First-principles data

vdW-DF2 run on rhombohedral Se (R-3m), under 2 GPa pressure finished: V/N = 28.1 Å³/atom [experiment: Se (P21/c) at ambient pressure: volume = 29.81 Å³/atom (299 K, diffraction)]
r2SCAN run on tetragonal Ga4SnSb2Te (I-4) finished: V/N = 29.4 Å³/atom
mBEEF run on tetragonal La2SnSe (P4/mmm) finished: V/N = 31.9 Å³/atom
BEEF-vdW run on rhombohedral MnIr2Ga4 (R-3m) finished: V/N = 15.7 Å³/atom
optPBE-vdW run on MgZn5S4Se2 (P3m1), +1% biaxial strain in the (0001) plane finished: V/N = 22.3 Å³/atom
r²SCAN+rVV10 run on SiSe2 (P21/c) finished: V/N = 26.6 Å³/atom [experiment: SiSe2 (Ibam): volume = 28.25 Å³/atom (diffraction)]
r²SCAN+rVV10 run on trigonal Sn2NiF6 (P-3) finished: V/N = 13.5 Å³/atom
r2SCAN run on orthorhombic TlAg3S2 (Pbcn) finished: V/N = 21.7 Å³/atom [experiment: volume = 21.01 Å³/atom (diffraction)]
r2SCAN run on tetragonal Pt8As (I4/mmm) finished: V/N = 15.4 Å³/atom
r²SCAN+U run on triclinic MnFe3Cr2(PO4)6 (P1) finished: V/N = 11.7 Å³/atom
r²SCAN+rVV10 run on orthorhombic Rb3SBr (Pnma) finished: V/N = 38.0 Å³/atom
PBEsol run on cubic MnRh2Ga (Fm-3m) finished: V/N = 13.3 Å³/atom
r²SCAN+rVV10 run on orthorhombic Ba4ZnBi8 (Pmm2) finished: V/N = 34.9 Å³/atom
r2SCAN run on monoclinic K3Cu8Se6 (C2/m) finished: V/N = 20.2 Å³/atom [experiment: volume = 20.60 Å³/atom (293 K, diffraction)]
r2SCAN run on triclinic MnAl30GeO48 (P1) finished: V/N = 8.4 Å³/atom
PBEsol+D3 run on Na2HCl (P4/mmm) finished: V/N = 19.0 Å³/atom
r²SCAN+rVV10 run on monoclinic K2TlNpTe4 (P2/m) finished: V/N = 36.3 Å³/atom
LAK run on yttrium iron garnet (Y3Fe5O12) finished: V/N = 12.2 Å³/atom [experiment: volume = 11.85 Å³/atom (diffraction)]
r²SCAN+D3(BJ) run on trigonal Ge2Sn3S6Se4 (P3m1) finished: V/N = 22.9 Å³/atom
PBEsol run on monoclinic AgFe2SbTe4 (C2) finished: V/N = 29.0 Å³/atom
r2SCAN run on tetragonal Y2ZrPt9 (P4/mmm) finished: V/N = 16.9 Å³/atom
r²SCAN+rVV10 run on trigonal KSrPmBr6 (P-31c) finished: V/N = 37.8 Å³/atom
PET-OMat-S+D3(BJ) (machine-learned potential) run on Li7TaO6 (R3), +2.4% biaxial strain in the (0001) plane finished: V/N = 9.3 Å³/atom
r2SCAN run on trigonal In2Al4O9 (P-3c1) finished: V/N = 9.8 Å³/atom